First-principles data

B2 MgY, uniaxially strained by +0.8% along [110] by CHGNet 0.3.0 (machine-learned potential) => strain energy 0.132 meV per atom, uniaxial normal stress (compression negative) 0.201 GPa
MgZnSe2 (space group P3m1) by DFT-PBEsol => elastic constant C13 36.75 GPa, elastic constant C33 96.24 GPa, elastic constant C44 15.40 GPa, Hill-averaged Poisson ratio 0.343, polycrystalline longitudinal elastic wave velocity vl 4.361 km s⁻¹, polycrystalline shear wave velocity 2.130 km s⁻¹
wurtzite beryllium monoxide by DFT-PBEsol => lowest optical-branch frequency at the BZ center (negative for an imaginary mode) 323.7 cm-1, average κL at 300 K 367.5 W/mK, phonon thermal conductivity κph in the plane normal to c at 300 K 368.4 W/mK, c-axis component of the lattice thermal conductivity tensor at 300 K 365.8 W/mK, average κL at 300 K (isotopically pure) 375.4 W/mK [experiment: thermal conductivity = 370 W/(m K) (300 K), thermal conductivity = 370 W/(m K) (bromellite, in the basal plane), thermal conductivity = 250 W/(m K) (wurtzite, ceramic)]
niobium vanadium nitride (Nb₃VN₄) (space group P6̄m2) by DFT-PBE => near-Fermi-level density of states (DOS, window half-width ≈ 0.2 eV) 0.268 states/eV per atom
rhombohedral bismuth(III) iodide (space group R3̄) by r2SCAN+D4, averaged at 300 K => average effective mass of holes 2.31 m₀
Ta5W5Ge2C8 (space group R3m) by DFT-r2SCAN => calculated density 14.43 g cm⁻³, energy relative to competing phases 128 meV per atom, E_coh 7.68 eV atom⁻¹, electronic density of states at the Fermi level N(EF) 0.29 per eV per atom
arsenious oxide (As₂O₃) (space group I4̄3d) by DFT-r2SCAN => hole self-trapping energy 0.65 eV, STH level depth 1.75 eV
A15 Nb₃Ir by DFT-PBEsol => incompressibility 241 GPa